We ran r²SCAN on cubic W3Mo4Co [Im-3m, cubic] and found that its E_form is 0.1 eV/atom. When WNi9Sn2 [P4/mmm] is calculated with r²SCAN, the E_form is -0.1 eV/atom. When monoclinic NaCuAlF6 [C2/c, monoclinic] is calculated with r2SCAN+U, the E_form is -3.0 eV/atom. We ran r2SCAN+rVV10 on monoclinic Be4SnS4 [Cm, monoclinic] and found that its E_form is -1.1 eV/atom. We ran SCAN+rVV10 on orthorhombic MgCdSSe [Pmc2_1, orthorhombic] and found that its E_form is -1.1 eV/atom. We ran r2SCAN+U on orthorhombic GdMnO3 and found that its E_form is -3.0 eV/atom. We ran vdW-DF-cx on KI [Fm-3m] and found that its E_form is -1.5 eV/atom. In the lab, it shows a formation enthalpy of -327.6 kJ/mol (NaCl type, 298 K). When orthorhombic ZnB4O7 [Cmcm, orthorhombic] is calculated with MS1 (remark: doubtful: the cell isn't fully relaxed), the E_form is -2.3 eV/atom. When orthorhombic NiW2O7 [Pnna, orthorhombic] is calculated with r2SCAN+U+rVV10, the E_form is -2.0 eV/atom. When tetragonal TaPdPtNi [P4/nmm, tetragonal] (1/1 superlattice) is calculated with SevenNet-0 (machine-learned potential), the E_form is -0.5 eV/atom. We ran r2SCAN+rVV10 on YPd3Bi3 [Cm] and found that its E_form is -0.6 eV/atom. When tetragonal TaNb4 [I4/m, tetragonal] is calculated with r²SCAN, the E_form is 0.0 eV/atom. We ran r²SCAN on LaF3 [Pm-3n] and found that its E_form is -4.4 eV/atom. Experimentally, LaF3 (P-3c1) has a formation enthalpy of -1732 kJ/mol. We ran LDA on tetragonal Pb2SnZr3O9 [P4/mmm, tetragonal] (remark: doubtful: it includes the strain energy of another functional's geometry) and found that its E_form is -2.8 eV/atom. When tetragonal LaRu2B2 [I4/mmm, tetragonal] is calculated with r²SCAN, the E_form is -0.5 eV/atom. When marcasite-type OsP2 is calculated with r2SCAN+rVV10, the E_form is -0.6 eV/atom. In the lab, OsP2 (Pnnm) shows a formation enthalpy of -33 kcal/mol (298 K). When monoclinic NbW3Al4 [Pm, monoclinic] is calculated with HSE, the E_form is -0.1 eV/atom. When monoclinic NaMnI4 [C2/m, monoclinic] is calculated with r2SCAN+U+rVV10, the E_form is -0.8 eV/atom. When monoclinic CsGa3Te4 [P2/m, monoclinic] is calculated with r2SCAN+rVV10, the E_form is -0.6 eV/atom. When orthorhombic La7Zn3N2 [Cmmm, orthorhombic] is calculated with r²SCAN, the E_form is -0.6 eV/atom. When ZrGeO4 [Cmmm] is calculated with RPA@r2SCAN, the E_form is -2.7 eV/atom. When orthorhombic BaLaCuTe3 [Pnma, orthorhombic] (spin polarization neglected) is calculated with r²SCAN, the E_form is -1.5 eV/atom. We ran r²SCAN on orthorhombic Zn5Al3 [Cmmm, orthorhombic] and found that its E_form is 0.0 eV/atom. When Co3Pd5 [P2/m] is calculated with r²SCAN (remark: not the ground state), the E_form is 0.0 eV/atom. When cubic HfSiO4 [F-43m, cubic] is calculated with SevenNet-l3i5 (machine-learned potential), the E_form is -3.1 eV/atom. Measurements on HfSiO4 (hafnon (zircon structure), I41/amd) find a formation enthalpy of -2050.6 kJ/mol (298 K, drop solution calorimetry). We ran r²SCAN on cubic TaWZn4 [F-43m, cubic] and found that its E_form is -0.1 eV/atom. We ran GGA-PBEsol on monoclinic Cd2Si2P3As [C2, monoclinic] and found that its E_form is -0.2 eV/atom. We ran r²SCAN on C15 ErPt2 and found that its E_form is -1.2 eV/atom. In the lab, ErPt2 (Fd-3m) shows a formation enthalpy of -323.3 kJ/mol, or -1.117 eV/atom (powder, direct synthesis calorimetry). We ran GGA-PBEsol on monoclinic Ce2PdGe [P2_1/m, monoclinic] and found that its E_form is -0.6 eV/atom. We ran r²SCAN on orthorhombic CuGaS2 [Pna2_1, orthorhombic] and found that its E_form is -0.7 eV/atom. When orthorhombic VRh2 [Cmcm, orthorhombic] is calculated with r²SCAN, the E_form is -0.4 eV/atom. When rhombohedral K4Ce3PmS8 [R-3m, rhombohedral] is calculated with r2SCAN+rVV10, the E_form is -2.1 eV/atom.